Simulation summary

Q: What does r²SCAN give for GaCu2Sr (space group Pmmn)?
A: The mean Bader basin volume (Sr) is 21.2 Å³, the mean Bader basin volume (Cu) is 18.9 Å³ and the mean Bader basin volume (Ga) is 23.5 Å³.

Task: estimate the r²SCAN result for Mg2Si2As3P (space group C2).
Answer: Frohlich coupling (hole) 0.25 and Frohlich coupling (electron) 0.25

Task: estimate the r²SCAN result for the PdSbSe (210) surface (space group P213) (top layer 2 Sb, then 2 Pd).
Answer: work function 4.86 eV

Task: estimate the PBEsol result for the (10-10) surface of AlSiO3 (space group P-31m) (12.3 Å film).
Answer: surface electron affinity 2.19 eV

In the lab, ZnMgO2 (alloy, P63mc) shows a band gap of 4.5 eV (film).
Task: estimate the GW (G₀W₀@PBE) result for ZnMgO2 (space group P-6m2).
Answer: calculated smallest direct gap 3.777 eV

Task: estimate the r²SCAN result for the InPd2Ca2 (001) surface (space group C2/c) (top layer half a layer of In, then Ca).
Answer: surface energy 1.02 J/m²

Task: estimate the r²SCAN result for Au4Nb2Ta7C6 (space group P2/m).
Answer: formation energy -0.53 eV per atom

Q: What does r²SCAN+rVV10 give for NpAg2Tl2Se4 (space group C2/m)?
A: The mean Bader basin volume (Tl) is 29.9 Å³, the mean Bader basin volume (Ag) is 19.1 Å³, the mean Bader basin volume (Np) is 20.1 Å³ and the mean Bader basin volume (Se) is 29.3 Å³.

Task: estimate the r²SCAN with HSE06 band edges result for an O-site vacancy (V_O) in tetragonal yttrium oxyfluoride (space group P4/nmm) (remark: further charges may be stable).
Answer: zero phonon line (hole capture at charge +1) 4.11 eV, relaxation energy (hole capture at charge +1) 1.74 eV, mean phonon energy (hole capture at charge +1) 44 meV, lower bound on the Huang Rhys factor (hole capture at charge +1) 39.6, classical barrier to nonradiative capture (hole capture at charge +1) 0.81 eV and emission peak if radiative (hole capture at charge +1) 2.37 eV

Q: What does r²SCAN + spin-orbit coupling give for HfLi2Rb2Se4 (space group C2/m)?
A: The r2SCAN gap with the coupling is 1.34 eV.

Task: estimate the r²SCAN result for the PdFeP (201) surface (space group Pnma).
Answer: surface energy 1.30 J/m²

Task: estimate the SevenNet-l3i5 (machine-learned potential) result for MoTi4 (space group I4/m).
Answer: lowest optical phonon at the zone centre (negative if imaginary) 93.86 cm⁻¹

Task: estimate the r²SCAN result for the NiCrB3 (110) surface (space group Cmcm) (top layer half a layer of Cr, then half a layer of Cr and Ni).
Answer: tensile surface stress averaged over directions -0.4 N/m

Task: estimate the r²SCAN+rVV10 result for monolayer WSSe (S side down) on Ir(110).
Answer: unrelaxed work of separation 2.000 J/m², spacing 2.162 Å and work function of the contact 4.842 eV

Q: What does r²SCAN give for a neutral Ni vacancy in TaNiGe (space group Pnma) (Ni-rich)?
A: The unrelaxed formation energy is 1.39 eV and the change of net moment is 0.0 μB.

Q: What does r²SCAN give for Al2GaCu3Se6 (space group C2)?
A: The Frohlich binding (hole) is 15 meV and the Frohlich binding (electron) is 7 meV.

Task: estimate the r²SCAN result for Fe4YSi2 (space group Pnnm).
Answer: calculated band gap 0.00 eV

Q: What does r²SCAN give for Zn2SnGeN4 (space group Pmn21)?
A: The vibrational free energy (50 K) is 72 meV/atom, the vibrational free energy (100 K) is 70 meV/atom, the vibrational free energy (200 K) is 62 meV/atom, the vibrational free energy (298 K) is 46 meV/atom, the vibrational free energy (600 K) is -37 meV/atom and the vibrational free energy (1000 K) is -201 meV/atom.

Q: What does HSE12s give for a Nb atom occupying a W lattice site (Nb_W) in Ni2MoW (space group P4/mmm) (substituted fraction x = 1/8)?
A: The density of states within about 0.4 eV of the Fermi level is 0.636 states/eV per atom.

Q: What does MACE-MPA-0 (machine-learned potential) give for Sr4PbTe3Se2 (space group Cm)?
A: The shear modulus (Hill average) is 22.90 GPa, the Young's modulus (Hill average) is 56.89 GPa, the highest zone-centre vibration of the computed cell is 135.9 cm⁻¹, the energy of mixing from Sr4PbSe5 and Sr4PbTe5 in the I4/m structure is 11.63 meV/atom, the Poisson's ratio (Hill average) is 0.242 and the longitudinal speed of sound in a polycrystal is 3.587 km/s.

Task: estimate the r²SCAN + spin-orbit coupling result for electrons in Sn4Te3Se (space group Cmmm) (remark: The undoped crystal's own electrons and holes change the coefficient by 10 μV/K or more up to 10¹⁹ per cm³ at 300 K, up to 10²⁰ at 600 K and up to 10²⁰ at 900 K, and the second set's often at heavier doping and lower temperature too. Those values, of which some even have their sign reversed, hang on the overlap, and on giving electrons and holes the same relaxation time. r2SCAN can close a real gap. HSE06 gives these bands no gap).
Answer: Seebeck coefficient at 300 K (doping 1e+18 per cm³) -43 μV/K, Seebeck coefficient at 300 K (doping 1e+19 per cm³) -91 μV/K, Seebeck coefficient at 300 K (doping 1e+20 per cm³) -59 μV/K and Seebeck coefficient at 300 K (doping 1e+21 per cm³) -48 μV/K

Q: What does anisotropic Eliashberg theory in r²SCAN give for RhLaCa2 (space group Pnma) (spin-orbit: if heavy)?
A: The superconducting temperature by anisotropic Eliashberg theory in r2SCAN, with any correction for spin-orbit coupling is 0.0 K.

Q: What does r²SCAN give for ZnLi2N2H2 (space group Pbcn)?
A: The energy above hull is 0.0 meV/atom, the cohesive energy is 3.19 eV/atom and the density is 3.06 g/cm³.

Task: estimate the r²SCAN result for tialite (aluminum titanate) (uniaxially strained by +2% along [001], zero transverse strain).
Answer: calculated band gap 3.50 eV